Computed values

rhombohedral GdHIF (#166) was studied in r2SCAN+rVV10, where its m* of holes parallel to the (001) plane equals 1.1 m_e and its hole effective mass along [001] equals 15 m_e.
Within r2SCAN, triclinic La4Zr3O12 (#2) (at T = 300 K) is found to have an ω at 50% κph accumulation (100 nm grains) of 69 cm^-1 and an ω at 90% κph accumulation (100 nm grains) of 194 cm^-1.
Within r2SCAN+rVV10, BaGdCl5 (C2/c) is found to have a MFP below which phonons contribute 50% of κ_lat at room temperature (r²SCAN, BTE) of 6.2 nm and a relative weight of four-phonon processes in the scattering of heat-conducting phonons at room temperature (r2SCAN Boltzmann transport) of 17.8 %.
Within r2SCAN, the (110) surface of BaPt2 (Fd-3m) (ending in BaPt over Pt) is found to have an electron work function of 2.11 eV.
Within r2SCAN, orthorhombic TaAlB (#63) is found to have a product of resistivity and electron mean free path along the least favourable axis of 37.7 ×10⁻¹⁶ Ω m².
monoclinic BaCdAlF7 (#13) (ion: Mn2+) was studied in a hybrid's calculation of manganese's light (HSE06 ΔSCF on r2SCAN+U's structure, scaled to measurement), where its Eem(Mn²⁺) equals 2.34 eV.
tetragonal YPaN2Te (#107) was studied in r2SCAN, where its nitrogen 2p occupation number per atom equals 3.8, its centroid of the occupied N 2p PDOS (E_VBM = 0) equals -2.68 eV, its tellurium 5s occupation number per atom equals 1.7, its centroid of the occupied Te 5s PDOS (E_VBM = 0) equals -10.44 eV, its tellurium 5p occupation number per atom equals 4.5 and its centroid of the occupied Te 5p PDOS (E_VBM = 0) equals -1.92 eV.
Within r2SCAN, tetragonal Ti3RhGa2 (#123) is found to have a dNN(Ti–Rh) of 2.67 Å and a dNN(Ti–Ga) of 2.80 Å.